crystal & space group & system & functional & result & lab value \\
\hline
wurtzite InAs & P63mc & +1.2% biaxial strain in the (11-20) plane & LDA & lowest optical phonon frequency at Γ (imaginary shown as negative) 40.30 1/cm & - \\
B1 LiCl & - & +1% strain applied along the [111] axis & PBE & lowest optical phonon frequency at Γ (imaginary shown as negative) 172.2 1/cm & - \\
W$_3$MoO$_{12}$ & P4 & (100) plane strained biaxially by -1% & PET-OMat-S (machine-learned potential) & lowest optical phonon frequency at Γ (imaginary shown as negative) -137.7 1/cm & - \\
KO$_3$Br & R3m & - & PET-OMAD-S (machine-learned potential) & lowest optical phonon frequency at Γ (imaginary shown as negative) 89.83 1/cm & - \\
fluorite-type LuH$_2$ & Fm-3m & (001) plane strained biaxially by +0.75% & PBEsol & lowest optical phonon frequency at Γ (imaginary shown as negative) 986.0 1/cm; ab-plane electron-phonon resistivity at room temperature 11.95 μΩ cm; phonon contribution to the c-axis resistivity at room temperature 12.12 μΩ cm; electron-phonon coupling parameter 0.273; electron mean free path λ (300 K) 11.63 nm & unstrained LuH2 (cubic fluorite, Fm-3m): resistivity = 9.3 μΩ cm (295 K, four-probe resistivity) \\
CdZnO$_2$ & P4/mmm & with the lattice vectors of MgZnO$_2$ & MACE-MPA-0 (machine-learned potential) & lowest optical phonon frequency at Γ (imaginary shown as negative) 89.17 1/cm & - \\
LaAg$_3$B$_2$ & P6/mmm & - & PBEsol & lowest optical phonon frequency at Γ (imaginary shown as negative) 86.43 1/cm & - \\
BaLi$_5$ & P6/mmm & - & PBEsol & lowest optical phonon frequency at Γ (imaginary shown as negative) 66.80 1/cm; ab-plane electron-phonon resistivity at room temperature 78.09 μΩ cm; phonon contribution to the c-axis resistivity at room temperature 30.09 μΩ cm; electron mean free path λ (300 K) 3.939 nm & - \\